First-principles data

r2SCAN meta-GGA gives TiTaMn2 (P4/mmm) an elastic stiffness C11 of 304 GPa, an elastic stiffness C12 of 179 GPa, an elastic stiffness C13 of 116 GPa, an elastic stiffness C33 of 382 GPa, an elastic stiffness C44 of 62.1 GPa and an elastic stiffness C66 of 128 GPa.

Measurements on BiPO4 (phase not stated) find a band gap of 3.85 eV. HSE06 hybrid DFT gives bismuth orthophosphate (BiPO4) (No. 31) a calculated bandgap of 4.76 eV.

r2SCAN meta-GGA predicts that Sr3B2N4 (No. 71) has a B–N nearest-neighbor distance of 1.34 angstrom, a Sr–N nearest-neighbor distance of 2.65 angstrom and a Sr–B nearest-neighbor distance of 2.68 angstrom.

r2SCAN meta-GGA gives NaIn(SeO3)2 (No. 62) an energy above the convex hull of 0.0 meV/atom, a cohesive energy of 3.90 eV/atom and a mass per unit volume of 4.47 g/cm³.

r2SCAN meta-GGA predicts that LaFe2GeN (Cmcm) has an electric field gradient V_zz at La of -4.28 ×10²¹ V/m², a La quadrupolar asymmetry parameter η_Q of 1, a La NQCC (absolute value) of 21.3 MHz and a frequency of the uppermost La NQR line of 4.08 MHz.

r²SCAN with HSE06 band edges predicts that F at the O position in zinc diselenite (ZnSe2O5) (No. 60) (4c site (0, 0.43, 0.25), in equilibrium with the host's decomposition products) has a ΔH_f (E_F = E_VBM + E_g/2) of 1.27 eV.

r2SCAN meta-GGA gives Co2GaAs (No. 187) a bulk modulus B of 162 GPa.

Experiment gives unstrained Zn3V2O8 (Cmce) a band gap of 2.96 eV (powder, UV-vis absorption edge with integrating sphere). optPBE-vdW gives trizinc divanadate (Zn3V2O8) (No. 166) (biaxially strained by +2% in the (0001) plane, cell otherwise fixed) a calculated minimum direct energy gap of 3.073 eV.

vdW-DF-C09 gives a neutral vacant Co site in CoMoP2 (No. 194) (supercell size: 32 atoms) a near-Fermi-level density of states (DOS, window half-width ≈ 0.4 eV) of 0.384 states/eV per atom.

r²SCAN on a learned potential's paths gives migration of the Cu interstitial in wurtz-stannite Cu2MgSiSe4 (ion charge: 1, path: the easiest that leads in all three directions) an E_m (3D) of 0.32 eV.

r2SCAN meta-GGA gives HoFe6Ga6 (No. 71) an average Bader charge of Ho of 1.51 e, an average Bader charge of Fe of -0.09 e and an average Bader charge of Ga of -0.16 e.

r²SCAN+rVV10 gives glassy 59Al2O3·41La2O3 (remark: a learned potential made the glass; this method failed its lab check; its conductivities tend to be low) a thermal conductivity (Allen-Feldman, 300 K) of 0.821 W/(m·K) and a thermal diffusivity α at 300 K of 0.376 mm²/s.

r2SCAN meta-GGA predicts that BaRh2Sn3 (No. 63) has an unscreened free-carrier plasma energy ħω_p of 3.21 eV, a lowest principal unscreened plasma frequency of 2.71 eV, a lowest-energy plasmon of 12.36 eV, a solar absorptance of an opaque sample of 47 %, a T_lum (film thickness 10 nm) of 34 % and a width of the hyperbolic frequency range of 0.00 eV.

r2SCAN meta-GGA gives Mn3Zn (No. 59) a volume of 14.5 A^3/atom.

r2SCAN meta-GGA predicts that TaPt3 (No. 11) has a ρλ along the worst axis of 45.6 ×10⁻¹⁶ Ω m².

r²SCAN+U+rVV10 predicts that Mn2VCl6 (No. 12) has a mean-field ordering temperature of 36 K and a Curie–Weiss temperature of -29 K.